Simulation summary

| Crystal | Space group | System | Functional | Atomic volume [Å^3/atom] | expt. |
|---|---|---|---|---|---|
| Sc8HfZr2 | C2/m | - | r2SCAN | 24.3 | - |
| CaCdP2O7 | P-1 | - | r2SCAN | 12.2 | - |
| CsCdInTe3 | C2/c | - | BLYP | 46.0 | volume = 39.58 Å³/atom (293 K, diffraction) |
| AgCdVSO3 | P1 | - | r2SCANh | 18.1 | - |
| AuRh₂Y | P4/mmm, no. 123 | - | r2SCAN | 17.1 | - |
| Ge₂Mo₂O₇ | C2/m, no. 12 | - | r2SCAN+U | 12.8 | - |
| NaHS | P2₁/m, no. 11 | - | WC | 16.5 | - |
| ZnCoSc₂ | Cmcm, no. 63 | - | r2SCAN | 17.1 | - |
| InAgNa₂Br₆ | R3, no. 146 | - | r2SCAN+rVV10 | 28.1 | - |
| Cu3CS4 | I-42m | - | HSE06 | 15.6 | - |
| ordered Ga₁.₅Al₁.₅N₂As | P3m1, no. 156 | - | MACE-MPA-0 (machine-learned potential) | 14.2 | - |
| MgRh5 | P-62m | -1% biaxial strain in the (0001) plane | MACE-MPA-0 (machine-learned potential) | 14.1 | - |
| Co₂Sc₃Mg | P4/mmm, no. 123 | - | PET-OMat-S (machine-learned potential) | 18.2 | - |
| Ba2MgSeO6 | Fm-3m | - | PET-OMat-S (machine-learned potential) | 13.2 | - |
| Ga₃Co₂ | P4̄c2, no. 116 | - | r2SCAN | 13.5 | - |
| AlIn₅Ca₆ | Cmmm, no. 65 | - | r2SCAN | 27.8 | - |
| Ga₈N₂AsP₃Sb₂ | C2, no. 5 | - | PBEsol | 19.3 | - |
| PtF4 | I41md | - | PBEsol | 13.0 | PtF4 (Fdd2): volume = 12.71 Å³/atom (293 K, diffraction) |
| Cu₂CdBaP₂ | P3̄m1, no. 164 | - | SevenNet-0 (machine-learned potential) | 19.9 | - |
| GaSe₂ | P1̄, no. 2 | - | r2SCAN+rVV10 | 25.9 | - |
| KN3H | P1 | - | HSE06 | 17.6 | - |
| ScBaLiP₂ | I4̄m2, no. 119 | - | r2SCAN | 23.7 | - |
| In₃Cd₂Cu₂LiSe₈ | Pmm2, no. 25 | - | r2SCAN+rVV10 | 25.6 | - |
| GdRbO₂ | R3̄m, no. 166 | - | r2SCAN | 17.7 | volume = 17.79 Å³/atom (diffraction) |
| Cs3Sm2TmSe6 | C2/m | - | r2SCAN+rVV10 | 32.4 | - |
| Cu₂Bi₄O₄Te₃ | I4/mmm, no. 139 | - | HSE06 | 19.7 | - |
| Nb6PtPb | Pm-3 | - | r2SCAN | 18.2 | - |
| InSb₂O₄Br | P4/mmm, no. 123 | - | r2SCAN+D4 | 15.6 | - |
| Pt₂InSi₂ | C2/m, no. 12 | - | rev-vdW-DF2 | 17.5 | - |
| CaN₂Cl₂ | C2/m, no. 12 | ε_biax = +2.4% in the (001) plane | optB86b-vdW | 25.9 | - |
| Fe₃Si | Fm3̄m, no. 225 | - | MACE-MPA-0 (machine-learned potential) | 11.2 | volume = 11.34 Å³/atom (diffraction) |
| Al₃In₃P₄As₂ | P3m1, no. 156 | - | PBEsol | 23.7 | - |